the study of a defect (r²SCAN+rVV10, against HSE06's band edges) gives Te on the I site in Li₃YI₆ in #12 a defect's formation energy in mid-gap, under the growth that favours it of 1.02 eV, a peak energy of the emission of 1.72 eV and a defect's classical barrier to capture of 0.99 eV.

GGA-PBEsol predicts that tetragonal PtS (uniaxially strained by -2.25% along [001], zero transverse strain) has a calculated smallest direct gap of 0.732 eV. When unstrained PtS (tetragonal, B17, P42/mmc) is measured, the optical gap is 0.8 eV (polycrystal).

r²SCAN gives Lu3Si5 in P-62m a calculated band gap of 0.00 eV.

r²SCAN+rVV10 predicts that CsNb₂I₇ in #43 has a volume of 37.1 Å³ per atom.

GGA-PBEsol gives RhCuAl in #216 a lowest optical phonon at the zone centre (negative if imaginary) of 198.5 cm⁻¹, an electron-phonon coupling constant λ of 0.558 and an electrons' mean free path at 300 K of 5.590 nm.

r²SCAN gives MnFeS₂ in #112 a calculated least direct gap of 0.53 eV.

r²SCAN+rVV10 predicts that BaAg₂Se₂ in #164 has a density of 6.48 g/cm³, an energy above competing phases of 18 meV/atom and a cohesive energy of 3.82 eV/atom.

GGA-PBE predicts that the (112) Re₂B surface in #140 has a work function of 4.65 eV.

r²SCAN gives RbPtTl in #129 a formation energy of -0.16 eV per atom.

r²SCAN gives BaGa₆ in #123 a formation energy of -0.29 eV per atom.

r²SCAN+rVV10 predicts that ZrOSe in P213 has a change of the mean refractive index with pressure of 3.54 10⁻³ per GPa, a largest stress-optic coefficient of 9.31 per TPa, a largest acousto-optic figure of merit for longitudinal sound of 4.59 10⁻¹⁵ s³/kg and a largest Brillouin figure n⁷p²/ρv of 92.0 10⁻⁹ m² s/kg.

GGA-PBE gives ZnNi3O4 in C2/m a density of 6.70 g/cm³, an energy above competing phases of 213 meV/atom and a cohesive energy of 4.25 eV/atom.

r²SCAN gives YNiC in #109 a volume of 13.3 Å³ per atom.

GGA-PBEsol predicts that rocksalt YAs in #225 ((001)-plane biaxial strain: -4.5%, cell clamped out of plane) has a resistivity from phonons at 300 K (in the basal plane) of 13.88 μΩ cm, a resistivity from phonons at 300 K (along c) of 18.12 μΩ cm, an electron-phonon coupling constant λ of 0.113 and an electrons' mean free path at 300 K of 31.55 nm.

r²SCAN+rVV10 gives the (100) Cu₂Al₂SeS₃ surface in #6 a surface semilocal electron affinity of 3.15 eV and a surface semilocal ionisation energy of 5.09 eV.

perturbation theory for the dielectric response (r²SCAN) predicts that NaGeBr3 in Cc has an electronic permittivity behind the polarons of 4.10.

r²SCAN predicts that Cs₂Ba(O₂)₂ in #70 has an energy above competing phases of 10 meV/atom.

MS2 gives NaTlO₂ in #166 (pressurized to 4.5 GPa) a calculated smallest direct gap of 1.002 eV.

LDA (VWN) gives SnP₃ in #166 a density of states within about 0.2 eV of the Fermi level of 0.235 states/eV per atom.

r²SCAN predicts that the (121) W₂NiB₂ surface in #71 (spin polarization neglected) has a work function of 4.63 eV.

r²SCAN gives Cu₂InGaS₄ in #121 a magnetic moment of 0.00 μB per atom.

r²SCANh predicts that orthorhombic LaRhO₃ has a volume of 12.4 Å³ per atom. As measured, it has a volume of 12.43 Å³/atom (294 K, diffraction).

r²SCAN+rVV10 gives TlCl in Pm-3m a density-of-states mass of the electrons of 0.52 mₑ, an electron mass in the lightest direction of 0.25 mₑ, an electron mass in the heaviest direction of 0.25 mₑ, an electrons' distance to the next band at their edge of 4.63 eV, a density-of-states mass of the holes of 0.95 mₑ and a hole mass in the lightest direction of 0.46 mₑ. As measured, it has an electron mass of 0.56 m_e (polaron mass, low temperature, cyclotron resonance) and a hole mass of 0.98 m_e (CsCl structure, along perpendicular, polaron mass, X point).

PET-OMat-S (machine-learned potential) predicts that rocksalt NaCl in #225 (pressurized to 4 GPa) has a volume of 20.3 Å³ per atom. Measurements on NaCl (Fm-3m) at ambient pressure find a volume of 22.43 Å³/atom (diffraction).